Calculated properties

Compound & Space group & System & Functional & Remark & Result & experiment \\
\hline
orthorhombic U2KTe6 & Immm & - & LDA & - & net moment 0.40 μB per atom & - \\
4H-Ge & - & - & Tersoff (force field) & - & elastic constant C44 53.64 GPa; Poisson's ratio (Hill average) 0.195; Vickers hardness (empirical estimate) 8.769 GPa; longitudinal speed of sound in a polycrystal 5.362 km/s; transverse speed of sound in a polycrystal 3.301 km/s; elastic Debye temperature 383.4 K & Ge (Fd-3m): Poisson's ratio 0.28, longitudinal speed of sound 5.41 km/s, Debye temperature 374 K (compiled low-temperature limit); Ge (cubic, Fd-3m): transverse speed of sound 3.207 km/s (0 K); Ge (diamond, Fd-3m): Knoop hardness 800 kgf/mm² (298 K) \\
hexagonal Zn3CuNi2Sc3 & P-62m & - & r2SCAN & - & electrons per atom (filled shells, Zn 3d) 9.9; band centre from the Fermi level (filled shells, Zn 3d) -7.29 eV & - \\
HfTiPd2Sn2 & Pm & - & r2SCAN & - & energy above hull 6 meV/atom; cohesive energy 4.99 eV/atom; density 9.20 g/cm³; formation energy with spin-orbit coupling -0.697 eV/atom & - \\
MnAu8Zn5 & I-4 & - & r2SCAN & - & mean Bader basin volume (Mn) 11.8 Å³; mean Bader basin volume (Au) 21.0 Å³; mean Bader basin volume (Zn) 11.7 Å³ & - \\
monoclinic IrY2O6 & P2_1/c & - & GW (G0W0 from r2SCAN) & - & calculated least direct gap 1.56 eV; quasiparticle weight at valence top 0.69; quasiparticle weight at conduction bottom 0.70 & - \\
orthorhombic ScYSb2 & Pmmn & - & r2SCAN+rVV10 & - & volume 27.4 Å³ per atom & - \\
tetragonal Ba2SeO5 & I4mm & electrons as charge carriers & HSE06+SOC & - & Seebeck coefficient at 600 K (doping 1e+18 per cm³) -527 μV/K; Seebeck coefficient at 600 K (doping 1e+19 per cm³) -331 μV/K; Seebeck coefficient at 600 K (doping 1e+20 per cm³) -151 μV/K; Seebeck coefficient at 600 K (doping 1e+21 per cm³) -44 μV/K & - \\
tetragonal MoTi2Si2 & P4/mbm & - & r2SCAN & - & permittivity at 633 nm (ε1) 6.4; permittivity at 633 nm (ε2) 21 & - \\
trigonal Pb2SrTe3 & P-3m1 & - & GLLB-SC & - & calculated band gap 2.19 eV & - \\
tetragonal Sn3Ir4Ba2Sb & P-4m2 & - & r2SCAN & - & states at the Fermi level 0.54 per eV per atom & - \\
hexagonal Hf2MgC & P6_3/mmc & - & the RPA on formation and cohesion (on r2SCAN's orbitals) & - & cohesive energy by the RPA 5.78 eV per atom; formation energy by the RPA -0.49 eV per atom & - \\
triclinic C12H14BrCuN2 & P-1 & - & r2SCAN+rVV10 & - & energy of formation -0.08 eV per atom & - \\
orthorhombic Fe2WB4 & Immm & - & r2SCAN & - & shear modulus 199 GPa; Young's modulus 479 GPa; Poisson ratio 0.20; density 9.61 g/cm³; hydrostatic bulk modulus 270 GPa; universal anisotropy index 0.06 & - \\
orthorhombic Au3Nb & Pmmn & (001) surface plane & r2SCAN & - & surface energy 1.37 J/m² & - \\
tetragonal AgCu2Sc2 & P4/mbm & - & r2SCAN & - & permittivity at 633 nm (ε1) -5.7; permittivity at 633 nm (ε2) 9.1 & - \\
orthorhombic NiTaSi & Pnma & - & r2SCAN & - & volume 13.3 Å³ per atom & - \\
orthorhombic ZrMnBa2Se5 & Cmc2_1 & at 600 K & r2SCAN+rVV10 & - & median free path (heat carriers) 9.1 nm; median speed (heat carriers) 1.7 km/s; median lifetime (heat carriers) 4.9 ps & - \\
AgInSe2 (103) [I-42d]/AgAlTe2 (103) [I-42d] interface, fit 3 & - & - & r2SCAN+rVV10 & not checked against measurements & valence offset (film less substrate) -0.25 eV; conduction offset (film less substrate) -1.49 eV & - \\
orthorhombic UBa3Te7 & Imm2 & - & r2SCAN+rVV10 & - & states at the Fermi level 0.043 per eV per atom & - \\
monoclinic VCuLi2O4 & Pc & - & r2SCAN+U & - & bulk modulus 83 GPa & - \\
monoclinic Zn3V2Sc4C3 & C2/c & - & r2SCAN & - & resistivity times mean free path along worst axis 39.9 ×10⁻¹⁶ Ω m² & - \\
triclinic CrMnO3 & P-1 & - & r2SCAN+U & - & isochoric specific heat at 298 K 0.590 J/(g K) & - \\
SrPd2 (111) [Fd-3m]/CuAlS2 (103) [I-42d] interface & - & - & r2SCAN+rVV10 with HSE06 band edges & this method failed a lab check: a barrier's change between two metals on one substrate & electron barrier 1.86 eV; hole barrier 1.27 eV & - \\